First-principles data

According to r²SCAN+rVV10, gray As in R-3m has a modulus of elasticity in shear of 28 GPa and a Young's modulus of elasticity of 70 GPa. Experimentally, it has a Young's modulus of 75.8 GPa.
At the r²SCAN+U level, CrF7Li4 in No. 216 shows a minimum lithium–fluorine bond distance d_min of 1.77 Å and a minimum chromium–fluorine bond distance d_min of 1.93 Å.
At the r²SCAN+U level, Mg14FeCrO16 in Pmmm shows a maximum sphere-projected spin moment of 3.41 μ_B.
At the HSE06 + SOC level, conduction electrons in AlFeRhTi in No. 216 shows a Seebeck coefficient S at T = 600 K and doping concentration 1e+18 cm⁻³ of -779 uV/K, a Seebeck coefficient S at T = 600 K and doping concentration 1e+19 cm⁻³ of -581 uV/K, a Seebeck coefficient S at T = 600 K and doping concentration 1e+20 cm⁻³ of -383 uV/K and a Seebeck coefficient S at T = 600 K and doping concentration 1e+21 cm⁻³ of -190 uV/K.
According to r²SCAN, H6IrMgNa in No. 215 has a cohesive energy per atom with spin-orbit coupling (SOC) of 3.05 eV/atom.
At the r²SCAN level, CaO12Pd2Sr7 in No. 155 shows a band center of the strongest IR absorption of 464 cm-1, an intensity of the strongest IR band of 3227 km/mol, a combined IR intensity of all vibrational modes of 12882 km/mol and a frequency of the highest polar LO mode of 585 cm-1.
At the HSE06 level, S_O in amorphous In40O60 (at.%) (mean across sites) (remark: this method failed its lab check; a learned potential made the glass; often metastable) shows a (+/2+) level relative to the valence band maximum of 2.54 eV and a (+/2+) level's depth below the conduction band minimum of -0.42 eV.
According to r²SCAN+U, F2MgMn2O8P2 in No. 2 has an average QTAIM charge of Mg of 1.78 e, an average QTAIM charge of Mn of 1.97 e, an average QTAIM charge of P of 3.89 e, an average QTAIM charge of O of -1.48 e and an average QTAIM charge of F of -0.83 e.
According to r²SCAN + SOC, Li2C2N8·2H2O in No. 2 has a valence-band spin-splitting energy of 0.00 meV, a valence-band spin-splitting coefficient α of 0.00 eV Å, a CB spin splitting of 0.00 meV and a conduction-band spin-splitting coefficient α of 0.00 eV Å.
At the r²SCAN level, paramelaconite (Cu4O3) (uniaxial strain ∥ [100]: -0.75%) shows a D(E) averaged from about 0.4 eV below to about 0.4 eV above EF of 0.171 states/eV per atom, an electron spin polarization in an energy window around EF of -8.18 %, a largest local magnetic moment (spin contribution) of 0.628 μ_B, an E_strained − E_unstrained of 0.279 meV atom⁻¹ and a stress along the uniaxial loading direction (positive for tension) of -1.023 GPa. Measurements on Cu4O3 (I41/amd) find an ordered moment of 0.46 μB (for Cu, on Cu²⁺, the only magnetic site, by neutron diffraction, on a natural single crystal).
At the r²SCAN level, monoclinic As2Zn (evaluated at temperature T = 600 K) shows a lattice thermal conductivity κL of an individual 100 nm crystallite along the a axis of 2.3 W/m-K, a phonon thermal conductivity in the b direction inside one 100 nm grain of 2.3 W/m-K and a phonon thermal conductivity in the c direction inside one 100 nm grain of 3.3 W/m-K.
At the HSE06 level, a (10-1)-oriented FeO6Sr2U surface in No. 14 (top layer O, then O, from the bulk band edges) shows a surface electron affinity χ of 3.05 eV.
At the r²SCAN level, Pt2NiAl in Cmmm shows an imaginary part of the interband dielectric function at 0.5 eV of 39, an imaginary part of the interband dielectric function at 0.75 eV of 36, an imaginary part of the interband dielectric function at 1 eV of 32, an imaginary part of the interband dielectric function at 1.25 eV of 29, an imaginary part of the interband dielectric function at 1.5 eV of 28 and an imaginary part of the interband dielectric function at 2 eV of 22.
At the r²SCAN+U level, CaLaMnNbO6 in Pc shows an EFG tensor eigenvalue Vzz for Ca of 3.85 ×10²¹ V/m², an asymmetry parameter η of the Ca EFG tensor of 0.97, a size of the Ca NMR quadrupolar coupling CQ of 3.80 MHz, a frequency of the uppermost Ca NQR line of 0.731 MHz, an EFG tensor eigenvalue Vzz for La of 20.2 ×10²¹ V/m² and an asymmetry parameter η of the La EFG tensor of 0.73.
According to r²SCAN, AlNY3 in No. 221 has an ε1 at 633 nm of 3.2 and an imaginary part of the relative permittivity at 633 nm of 27.
According to r²SCAN, Nd2US5 in Pnma has a bulk/shear modulus ratio of 1.86, a speed of longitudinal sound waves of 4.61 km s⁻¹, a transverse wave speed cT of 2.58 km s⁻¹, a mean sound velocity vm of 2.87 km s⁻¹, a Debye characteristic temperature of 301 K and a minimum lattice thermal conductivity of 0.67 W/m-K.
According to r²SCAN, Au3La2SnZn4 in No. 115 has an imaginary part of the interband dielectric function at 0.5 eV of 80, an imaginary part of the interband dielectric function at 0.75 eV of 47, an imaginary part of the interband dielectric function at 1 eV of 30, an imaginary part of the interband dielectric function at 1.25 eV of 22, an imaginary part of the interband dielectric function at 1.5 eV of 25 and an imaginary part of the interband dielectric function at 2 eV of 16.
At the r²SCAN level, In4Sn3 in No. 166 shows a n(In 5s) per atom summed over filled states of 1.3, a centre of gravity of the occupied In 5s states with respect to the Fermi energy of -4.93 eV, a n(In 5p) per atom summed over filled states of 1.7, a centre of gravity of the occupied In 5p states with respect to the Fermi energy of -3.29 eV, a n(Sn 5s) per atom summed over filled states of 1.4 and a centre of gravity of the occupied Sn 5s states with respect to the Fermi energy of -7.04 eV.
According to r²SCAN, Dy2SnS5 in Pbam has a volume of 20.8 Å³ per atom.
According to r²SCAN+rVV10, amorphous (SiO2)0.67(ZrO2)0.249(B2O3)0.081 (remark: a learned potential made the glass; the cells have voids) has an electronic dielectric constant of 2.61 and a zero-frequency dielectric constant of 6.20.
According to HSE06, Sn_i diffusion in N4Si3 (β-phase, doubly positive) (remark: this method missed its lab check) has an activation energy for migration along [0 0 1] of 0.09 eV.
According to r²SCAN, against HSE06's band edges, H_i in Cs2I6Te in No. 225 has a donor ionization energy of 0.96 eV, a depth of the defect's deepest level from the nearer band edge of 0.96 eV and a formation energy of interstitial H⁺ with the Fermi level at the valence band maximum of 0.50 eV.
At the r²SCAN level, PrPd2Ge in Pnma shows an unscreened plasma energy of the conduction electrons of 2.31 eV, a lowest bare plasma energy over all polarisations of 1.74 eV, a lowest-energy plasmon of 13.35 eV, a quasi-static Q_LSPR (−ε1/ε2) at 633 nm of 0.01, an absorptance averaged over the solar spectrum in the opaque limit of 46 % and a light transmittance τv of a 10 nm layer of 25 %.
At the r²SCAN+rVV10 level, Rb2FeCrSe4 in Fddd shows a n(Se 4p) per atom summed over filled states of 4.8 and a centre of gravity of the occupied Se 4p states with respect to the top of the valence band of -2.55 eV.
At the r²SCAN+rVV10 level, Br10K4ORu2 in No. 139 shows an EFG tensor eigenvalue Vzz for Ru of 7.69 ×10²¹ V/m², an asymmetry parameter η of the Ru EFG tensor of 0.00, a size of the Ru NMR quadrupolar coupling CQ of 85.5 MHz, a frequency of the uppermost Ru NQR line of 25.6 MHz, an EFG tensor eigenvalue Vzz for O of -1.54 ×10²¹ V/m² and an asymmetry parameter η of the O EFG tensor of 0.00.
According to r²SCAN, AgO3Pd2 in No. 164 has a modulus of elasticity in shear of 29.9 GPa, a Young's modulus of elasticity of 81.0 GPa, a ν of 0.35, a crystal density of 7.66 g/cm^3, a B of 88.5 GPa and a universal anisotropy index A^U of 2.4.
At the PBEsol level, Ga3InMg2O8 in No. 166 shows a C33 of 309.8 GPa, a C44 of 63.09 GPa, a Poisson's ratio νH in the Hill approximation of 0.308, a speed of sound (longitudinal, polycrystalline) of 6.943 km s⁻¹, an isotropic aggregate VS of 3.659 km s⁻¹ and an elastic Debye temperature θD of 547.3 K.
At the HISS level, a (11-20)-oriented CoCu3Ni surface in No. 160 (7.4-Å-thick slab) (remark: doubtful: it includes the strain energy of another functional's geometry) shows a surface energy of 1.28 J/m2.
At the r²SCAN+rVV10 level, a single silicon impurity atom in 1T-Se2Ti (remark: it replaces Ti; with a chemical potential of -3.91 eV for the replaced atom) shows an enthalpy of solution from the pure element of -0.73 eV.
According to r²SCAN, AgF4La in No. 123 has a me* of 0.58 m_0.
According to r²SCAN, the (001) surface of La3CuO6 in P2/m (ending in half a plane of LaO2 over La) has a direction-averaged surface stress (tensile positive) of 2.3 N/m.
At the HSEsol level, BrFeO5Te2 in No. 14 shows a calculated min. direct gap of 2.90 eV.